First-principles data

compound, space group, system, theory, remark, result, lab value
orthorhombic SrCaGe(001) covered by cubic Mg2Sn(111), -, -, r2SCAN+rVV10, -, work of separation 1.15 J/m²; shortest distance across 2.58 Å; interface dipole 0.76 eV, -
KNaTeO3·3H2O, P31c, at a temperature of 300 K, r²SCAN, -, lattice thermal conductivity (a) 1.4 W/(m K); lattice thermal conductivity (b) 1.4 W/(m K); lattice thermal conductivity (c) 1.4 W/(m K), -
Li2EuGeO2S2, C2, -, HSE06, -, calculated band gap 2.72 eV, -
SrBiMn2O6, I4mm, -, r2SCAN+U, -, density 7.13 g/cm³, -
BaFeS2O8, P-3m1, -0.75% uniaxial strain along [0001], PBEsol, -, volume 14.2 Å³/atom, -
ScNi4As2, P42/mnm, -, r²SCAN, -, "electrons per atom (filled shells, Sc 3d) 2.0; band centre from the Fermi level (filled shells, Sc 3d) -2.63 eV; electrons per atom (filled shells, Ni 3d) 8.9; band centre from the Fermi level (filled shells, Ni 3d) -2.08 eV; electrons per atom (filled shells, As 4s) 1.6; band centre from the Fermi level (filled shells, As 4s) -12.70 eV", -
Sc5Ga2Sb, I4/mcm, -, r²SCAN, -, states at the Fermi level per eV per atom of its element (Sc 3d) 1.13; states at the Fermi level per eV per atom of its element (Ga 4s) 0.010; states at the Fermi level per eV per atom of its element (Ga 4p) 0.19; states at the Fermi level per eV per atom of its element (Sb 5s) 0.004; states at the Fermi level per eV per atom of its element (Sb 5p) 0.042, -
titanium nitride fluoride (TiNF), Pmmn, -, optB86b-vdW, -, density 3.85 g/cm³; energy above competing phases 74 meV/atom, -
ReO3-type ScF3(100) covered by B1 HoAs(100), -, -, r2SCAN+rVV10, this method failed a lab check: work of separation, work of separation 0.55 J/m², -
Pt5Au3Al, C2/m, -, r²SCAN, -, bulk modulus 206 GPa, -
zinc tin antimonide (ZnSnSb2), I-42d, "C-on-Sb substitution, 1 out of 16", HSE06, -, calculated widest gap near the Fermi level 0.298 eV; calculated gap between filled and empty levels 0.000 eV, undoped ZnSnSb2 (I-42d): band gap 0.4 eV
Y2Au4Zn, C2/m, -, r²SCAN, -, mean Bader charge (Y) 1.79 e; mean Bader charge (Au) -0.92 e; mean Bader charge (Zn) 0.11 e, -